| crystal | symmetry | system | method | remark | result | measured |
|---|---|---|---|---|---|---|
| cubic Ca-Cu-In compound CaCu4In | F-43m, cubic | - | DFT-r2SCAN | - | Ca 3d partial density of states at the Fermi level per eV per Ca atom 0.33; Cu 3d partial density of states at the Fermi level per eV per Cu atom 0.12; In 5s partial density of states at the Fermi level per eV per In atom 0.037; In 5p partial density of states at the Fermi level per eV per In atom 1.02 | - |
| a-Ca–Mg–Si–O (10 at.% Ca, 10 at.% Mg, 20 at.% Si and 60 at.% O) | - | Cr substituting for Mg, mean over sites | DFT-HSE06 | this method missed its lab check; a learned potential made the glass; HSE06 spreads holes too much in silica | +2 → +1 charge transition level above the valence band top, atoms fixed in the relaxed structure of charge state +2 2.53 eV; vertical (Franck–Condon) +2 → +1 transition level below the CBM 3.20 eV; +1 → 0 charge transition level above the valence band top, atoms fixed in the relaxed structure of charge state +1 4.70 eV; vertical (Franck–Condon) +1 → 0 transition level below the CBM 1.03 eV; 0 → +1 charge transition level above the valence band top, atoms fixed in the relaxed structure of charge state 0 1.24 eV; vertical (Franck–Condon) 0 → +1 transition level below the CBM 4.51 eV | - |
| Cd4BeSe5 | I-4 | N on Se's site, site 8g at 0.09 0.82 0.78, in the growth that favours it most | r2SCAN+rVV10 with HSE06 band edges | further charges may be stable | E_form (EF at midgap) 3.07 eV | - |
| orthorhombic Cr-Ni-Rh compound Cr6NiRh5 | Immm, orthorhombic | - | DFT-r2SCAN | - | plasma frequency ωp 4.12 eV; root mean square (RMS) electron velocity on the Fermi surface 2.83 ×10⁵ m/s; ρ0λ product 9.01 ×10⁻¹⁶ Ω m²; lowest free-carrier plasma energy 3.86 eV; max. plasma freq. 4.27 eV; ρλ product along the best axis 8.13 ×10⁻¹⁶ Ω m² | - |
| trigonal SnGeSi4 | P3m1, trigonal | at 4 GPa | DFT-r2SCAN | - | volumetric change -4.460 % | - |
| NdCdAsO | P4/nmm | - | PBEsol, with the gap widened to HSE06's | 4f levels left out | optical dielectric constant ε∞ with the gap opened to match HSE06 9.4; total (electronic + ionic) dielectric constant with the gap shifted to that of HSE06 29.3 | - |
| orthorhombic ordered W0.5Mo0.5S2 | Amm2, orthorhombic | F substituting for S, site 4d at 0 0.12 0.33 | r2SCAN+rVV10 with HSE06 band edges | - | number of unpaired electrons in the +1 charge state 0.00; number of unpaired electrons in the 0 charge state 1; number of unpaired electrons in the -1 charge state 0.00 | - |
| monoclinic silver sulfite | P21/c, monoclinic | - | DFT-r2SCAN | - | E_form -0.79 eV per atom | formation enthalpy -490.8 kJ/mol (compiled table of standard values) |
| Ge2Mg2S3Te | Cm | - | PET-MAD-S 1.6 (machine-learned potential) | - | average volume per atom 21.8 Å^3/atom | - |
| CaAuIn2 | Cmcm | - | DFT-r2SCAN | - | absorption cross section per unit volume of a small sphere in water from 400 to 700 nm 13 μm²/μm³; absorption cross section per unit volume of a small sphere in water from 700 to 1350 nm 5.6 μm²/μm³ | - |
| tetragonal silicon diselenide | I-42d, tetragonal | Ni substituting for Si, in the growth that favours it most | r2SCAN+rVV10 with HSE06 band edges | - | defect formation energy ΔHD,q (q = +2, EF = EV) 1.70 eV; defect formation energy ΔHD,q (q = +1, EF = EV) 1.51 eV; defect formation energy ΔHD,q (q = 0, EF = EV) 1.79 eV; defect formation energy ΔHD,q (q = -1, EF = EV) 2.83 eV; defect formation energy ΔHD,q (q = -2, EF = EV) 4.78 eV; defect formation energy ΔHD,q (q = -3, EF = EV) 8.37 eV | - |
| tetragonal nickel tin arsenide Ni12Sn3As | P4/mmm, tetragonal | - | DFT-r2SCAN | - | real part of the dielectric function at 633 nm -14; imaginary dielectric function ε2(633 nm) 21 | - |
| trigonal V-W-Al compound VWAl | P3m1, trigonal | - | DFT (LDA) | - | average volume per atom 14.2 Å^3/atom | - |
| a-Zn0.7Zr0.22In0.08O1.26 | - | - | r2SCAN with HSE06's shift | a learned potential made the glass | RI at 633 nm 2.065 | - |
| hexagonal neodymium cobalt boride Nd2Co7B3 | P6/mmm, hexagonal | - | DFT-r2SCAN | - | energy above hull (E_hull) 77 meV per atom; mass density 8.49 g/cm³; non-4f contribution to the total magnetic moment 5.43 μB per formula unit | - |
| rhombohedral Pt-Ag-Al compound Pt9Ag17Al | R3m, rhombohedral | - | DFT-r2SCAN | - | mass density 13.65 g/cm³; signed distance to the hull of all other phases (positive above) 56 meV per atom; atomization energy per atom 3.93 eV per atom; density of states at the Fermi level 0.35 per eV per atom | - |